Computed values

Formula & Symmetry & System & Functional & Remark & Result & observed \\
\hline
Ba$_{2}$Se$_{4}$Si & #11 & - & r²SCAN+rVV10 & without LO-TO splitting & highest optical phonon frequency at Γ 434 cm⁻¹ & - \\
Ge$_{3}$Pb & #122 & - & DFT-PBEsol & - & min. optical phonon freq. at Γ (imag. as negative) 38.58 cm⁻¹ & - \\
Al$_{2}$Ba$_{3}$P$_{4}$ & #15 & n-type carriers & HSE06 with spin–orbit coupling & - & Seebeck coefficient at 300 K and a carrier concentration of 1e+18 cm⁻³ -551 μV K⁻¹; Seebeck coefficient at 300 K and a carrier concentration of 1e+19 cm⁻³ -354 μV K⁻¹; Seebeck coefficient at 300 K and a carrier concentration of 1e+20 cm⁻³ -170 μV K⁻¹; Seebeck coefficient at 300 K and a carrier concentration of 1e+21 cm⁻³ -53 μV K⁻¹ & - \\
Ni2CoGaO6 & R3 & +2% biaxial strain in the (0001) plane & DFT-r2SCAN & - & ε$_{⊥}$ (normal to the (0001) plane) -1.793 % & - \\
WSe$_{2}$(0001)/MgAl$_{2}$Se$_{4}$(0001) junction & - & - & r²SCAN+rVV10 & - & ideal work of separation 0.243 J m-2; shortest nearest-neighbour distance across the interface 3.66 Å; interface dipole Δ 0.0651 eV & - \\
GdAuIn & P-62m & - & DFT-r2SCAN & - & number of 5d electrons per gadolinium atom in filled states 2.1; E$_{F}$-referenced center of mass of the occupied Gd 5d partial DOS -2.57 eV; number of 4f electrons per gadolinium atom in filled states 7.1; E$_{F}$-referenced center of mass of the occupied Gd 4f partial DOS -5.81 eV; number of 5d electrons per gold atom in filled states 9.5; E$_{F}$-referenced center of mass of the occupied Au 5d partial DOS -5.24 eV & - \\
CeDyK$_{2}$Se$_{4}$ & #10 & - & DFT-HSE06 & 4f levels left out & calculated smallest direct gap 2.81 eV & - \\
CDW phase of 1T-titanium diselenide & - & - & r²SCAN+rVV10 & - & ω$_{p}$ 0.47 eV; rms Fermi velocity ⟨v_F²⟩^(1/2) 1.77 ×10⁵ m/s; product of resistivity and mean free path 441 ×10⁻¹⁶ Ω m²; smallest principal plasma frequency 0.33 eV; maximum plasma frequency 0.53 eV; ρ × λ (best axis) 362 ×10⁻¹⁶ Ω m² & TiSe2 (P-3m1): plasma energy = 0.992 eV (single crystal, in the basal plane, 300 K, Drude-Lorentz fit to infrared reflectance) \\